DFT results

## barium gold oxide BaAu₂O₄ in I4₁/a, hole transport
r2SCAN + spin-orbit coupling results
remark: The holes are so heavy that they may hop rather than move in bands, which the calculation assumes
(PF/τ)_max (300 K): 13 ×10¹⁰ W/(m K² s)
(PF/τ)_max (600 K): 21 ×10¹⁰ W/(m K² s)
(PF/τ)_max (900 K): 25 ×10¹⁰ W/(m K² s)

## La₂Rh₄Ga₃Sn intermetallic in P4̄m2
r2SCAN results
plasma frequency: 3.69 eV
square root of the mean-square Fermi velocity: 4.43 ×10⁵ m/s
ρ·λ: 17.5 ×10⁻¹⁶ Ω m²
minimum plasma energy ħω_p: 2.54 eV
maximum plasma energy ħω_p: 4.15 eV
resistivity scaling figure of merit ρλ for the best axis: 13.8 ×10⁻¹⁶ Ω m²

## Ti₂Cd intermetallic in P6₃/mmc
r2SCAN results
bulk modulus B: 104 GPa

## orthorhombic YFeO3 in Pnma
r2SCAN+U results
volume per atom: 11.3 Å³/atom
experiment: volume 11.19 Å³/atom (diffraction)

## lanthanum aluminum oxide La₄Al₂O₉ in P2₁/c, temp. 600 K
r2SCAN results
cutoff frequency for 50% of the phonon heat transport: 42 1/cm
cutoff frequency for 90% of the phonon heat transport: 230 1/cm

## Pd2Au2Zn in C2/m
r2SCAN results
free-carrier plasma energy without interband screening: 6.22 eV
unscreened plasma energy (minimum over polarisation directions): 5.54 eV
plasmonic quality factor −ε1/ε2 at 633 nm: 0.49
absorptance averaged over the solar spectrum in the opaque limit: 33 %
light transmittance τv of a 10 nm layer: 31 %
bandwidth of hyperbolic dispersion: 0.00 eV

## ordered MgTe₀.₅Se₀.₅ in R3m
r2SCAN+rVV10 results
net magnetization: 0.00 μB per atom

## rubidium nickel sulfide Rb₂Ni₃S₄ in Fmmm, temp. 600 K
r2SCAN results
median velocity of phonons carrying heat along the worst-conducting direction: 1.2 km s⁻¹
median relaxation time of heat-carrying phonons along the lowest-κ direction: 6.6 ps